Simulation summary

At the GGA-PBEsol level, rhombohedral HfSiC2 (No. 160) (biaxially strained by +1% in the (0001) plane) shows an out-of-plane strain ε⊥ for the (0001) orientation of -0.534 %.
At the r²SCAN level, orthorhombic CaCu4Al (No. 65) shows a solar absorptivity of a planar surface of 23 %, a quasi-static Q_LSPR (−ε1/ε2) at 555 nm of 1.46, a reflectance R at λ = 555 nm of 72 %, a light transmittance τv of a layer of thickness 10 nm under daylight illumination of 46 %, a variation of reflectance R with polarisation at 555 nm of 4 points and an ωp,mid/ωp,max (principal values) of 0.92.
According to r²SCAN, tetragonal CdGeN2 (No. 122) has a minimum direct band gap in r2SCAN (starting point of the model) of 1.25 eV.
At the GGA-PBEsol level, hexagonal Mo2AlB (No. 194) shows a net magnetization of 0.0 μB per atom.
At the r²SCAN+rVV10 with independent particles and r²SCAN+rVV10's gap level, demicheleite-(Cl) (BiSCl) (Pnma) shows a high-frequency dielectric constant ε∞ in the independent-particle approximation of 8.13 and a polarization anisotropy of the absorption onset of 0.17 eV.
At the r²SCAN level, AlB2-type ZrB2 (-2.4% biaxial (11-20) strain at constant perpendicular cell length) shows a ρ(300 K) of 4 μΩ cm. When unstrained ZrB2 (P6/mmm) is measured, the resistivity is 9.2 μΩ cm (298 K).
At the r²SCAN level, HfZrO4 (No. 115) shows a static dielectric constant of 75. In the lab, Hf0.5Zr0.5O2 (ferroelectric orthorhombic, Pca21) shows a static permittivity of 40 (film, 10 nm, C-V measurement).
At the r²SCAN level, hexagonal BaCdSi (No. 194) shows a volume per atom of 30 Å^3/atom.
At the r²SCAN+rVV10 level, monoclinic AlOBr (No. 14) shows a ΔEf of -2.4 eV atom⁻¹.
According to r²SCAN, hexagonal Sc7As3 (No. 186) (remark: the magnetic order is undecided) has a net magnetization of 0.1 μB per atom.
At the GGA-PBEsol level, hexagonal MgZnGa (No. 186) (wavelength: 300, thickness: 10) shows a CIE 1976 colour parameter b* of 2, a C* (CIE L*C*h) of 2, a solar absorptivity of a planar surface of 21 %, a light transmittance τv of a layer of thickness 10 nm under daylight illumination of 11 %, a spectral width of the hyperbolic region of 0.00 eV and a variation of reflectance R with polarisation at 300 nm of 11 points.
According to r²SCAN, rhombohedral Li3MgNCl2 (No. 160) has a crystal density of 2.11 g cm⁻³.
According to PBEsol, quasi-harmonic to first order, rock-salt LaAs (No. 225) has an αL (directional mean, 300 K, PBEsol) of 9.5 ppm/K, an average αL (PBEsol, 300–1000 K) of 9.7 ppm/K and a thermodynamic Gruneisen parameter γth from PBEsol at T = 300 K of 1.42.
According to mBJ, AgRhO2 (R-3m) (on the lattice of NaRhO2) has an electron effective mass of 0.70 m_e.
At the r²SCAN level, Mg2Pt2Sn (P4/mbm) shows a shear modulus G of 33.2 GPa and a modulus of elasticity in tension of 90.5 GPa.
At the r²SCAN level, tetragonal Hf2TaN4 (No. 139) shows a crystal density of 11.61 g cm⁻³, a signed distance to the hull of all other phases (positive above) of 125 meV atom⁻¹, a cohesive energy (E_coh) of 7.25 eV atom⁻¹ and a DOS at the Fermi level of 0.18 per eV per atom.